Within DFT (r2SCAN), RuRhGaGe2 (space group Pcca) is found to have a net magnetic moment μ of 0.00 μB per atom. LaY (space group R-3m, no. 166) was studied in DFT (PBEsol), where its density ρ equals 5.86 g/cc and its density of states at the Fermi level equals 1.21 per eV per atom. GeK2S5Sc2 (space group R3m, no. 160) was studied in r²SCAN+rVV10, where its density ρ equals 2.99 g/cc, its formation energy with respect to competing phases equals 44 meV atom⁻¹ and its cohesive energy equals 4.64 eV per atom. MgMn19O20 (space group C2/m) was studied in r²SCAN+U (remark: the magnetic order is undecided), where its maximum on-site magnetic moment equals 4.28 μ_B, its magnetization equals 0.40 T and its min(E_non-FM) − EFM equals -64 meV per magnetic atom. H7Mg2Mn (space group P4_2nm, no. 102) was studied in DFT (r2SCAN), where its density ρ equals 2.52 g/cc, its formation energy with respect to competing phases equals -5 meV atom⁻¹ and its cohesive energy equals 2.52 eV per atom. BaCu2F8 (space group I422) was studied in DFT (r2SCAN), where its E_form equals -2.30 eV per atom. Within DFT (r2SCAN), Sc2O2S (space group P63/mmc) is found to have a volume per atom of 13.5 Å³ per atom. Experimentally, it has a volume of 13.43 Å³/atom (diffraction). Within DFT (r2SCAN), La2MnS5Sr (space group I4/mcm, no. 140) is found to have a density ρ of 4.46 g/cc and a cohesive energy of 5.22 eV per atom. Within r²SCAN+rVV10, Se5Te4 (space group P1, no. 1) is found to have a net magnetic moment μ of 0.00 μB per atom. Within DFT (LDA), L12 GeNi3 (remark: doubtful: the average over energy may be far from the value at the Fermi level itself, and can even change the other way) is found to have a D(E) averaged from about 0.2 eV below to about 0.2 eV above EF of 0.558 states/eV per atom. Within r²SCAN+rVV10, AsRuSe (space group P2_1/c, no. 14) is found to have a computed Kane energy EP of the lowest direct interband transition of 0.02 eV. Within hybrid DFT (HSE06), cubic Li3Bi (space group Fm-3m) is found to have a computed Eg (direct) of 1.66 eV and a density ρ of 5.16 g/cc. Experimentally, Li3Bi (Fm-3m) has a density of 5.03 g/cm³ (cubic, X-ray). AlB2N2P (space group I-4m2, no. 119) was studied in PET-MAD-S 1.6 (machine-learned potential) (remark: without LO-TO splitting), where its ω_max(Γ) equals 947 cm^-1. Au was studied in SCAN, where its D(E) averaged from about 0.2 eV below to about 0.2 eV above EF equals 0.274 states/eV per atom and its average Fermi velocity equals 13.90 10⁵ m/s. Within DFT (PBE), AsCoSbTh (space group P4/nmm, no. 129) is found to have a computed electronic band gap of 0.00 eV. LiAg2Si (space group Fm-3m) was studied in WC, where its D(E) averaged from about 0.2 eV below to about 0.2 eV above EF equals 0.237 states/eV per atom and its average Fermi velocity equals 11.11 10⁵ m/s.